r2SCAN meta-GGA gives face-centered cubic actinium a formation energy of 0.00 eV per atom.
r2SCAN meta-GGA gives tetragonal LaMn2P2 (lanthanum manganese phosphide) (I4/mmm) a formation energy of -1.05 eV per atom.
r2SCAN meta-GGA predicts that trigonal Mg6S5Se (P-3m1) has a formation energy of -1.65 eV per atom.
rSCAN gives orthorhombic SiS2 (silicon(IV) sulfide) (Fdd2) (remark: doubtful: it includes the strain energy of another functional's geometry) a formation energy of -0.76 eV per atom. When SiS2 (Ibam) is measured, the formation enthalpy is -250 kJ/mol (298 K, thermochemical tables).
r2SCAN meta-GGA predicts that orthorhombic PaFe2B6 (protactinium iron boride) (Immm) has a formation energy of -0.48 eV per atom.
r2SCAN meta-GGA gives rhombohedral Fe5CoPt2 intermetallic (R-3m) a formation energy of -0.18 eV per atom.
r2SCAN meta-GGA gives KRbTiCl5 (Pmm2) (2 + 2 superlattice) a formation energy of -2.09 eV per atom.
DFT (PBEsol) predicts that monoclinic Ag2CdSiS3Te (Cm) has a formation energy of -0.36 eV per atom.
HSE06 hybrid DFT gives orthorhombic ordered CdS0.2Te0.8 (Imm2) a formation energy of -0.62 eV per atom.
r2SCAN meta-GGA predicts that TaIrCuAl (F-43m) has a formation energy of -0.55 eV per atom.
r2SCAN meta-GGA gives monoclinic CaAgCuCl4 (calcium silver copper chloride) (C2/m) a formation energy of -1.50 eV per atom.
DFT (PBEsol) predicts that Ti4SiN2 (Cmcm) has a formation energy of -1.45 eV per atom.
DFT (PBEsol) predicts that trigonal ordered Hf0.5Ti1.5Sn (P-3m1) has a formation energy of -0.34 eV per atom.
r2SCAN meta-GGA gives hexagonal BaZrAs2 (barium zirconium arsenide) (P6_3/mmc) a formation energy of -1.34 eV per atom.
r²SCAN+rVV10 gives monoclinic AgS2Cl (C2/m) a formation energy of -0.30 eV per atom.
PET-OMat-S+D3(BJ) (machine-learned potential) gives monoclinic Zn4SnTe4Se (Cm) a formation energy of -0.34 eV per atom.